Computed values

With HSEsol, we obtain for TeS2 (R-3m) (uniaxial strain ε = +1.2% along [11-20]) a calculated E_g^dir of 1.008 eV. With PBE0, we obtain for α-Al4SiC4 (uniaxial strain ε = +2% along [1-100]) a calculated E_g^dir of 3.286 eV, an E_strained − E_unstrained of 4.613 meV atom⁻¹ and a longitudinal stress in uniaxial tension (+) or compression (−) of 6.594 GPa. Experiment gives unstrained Al4SiC4 (hexagonal wurtzite-type Al4SiC4, P63mc) a smallest direct gap of 3.2 eV (phase modulated spectroscopic ellipsometry).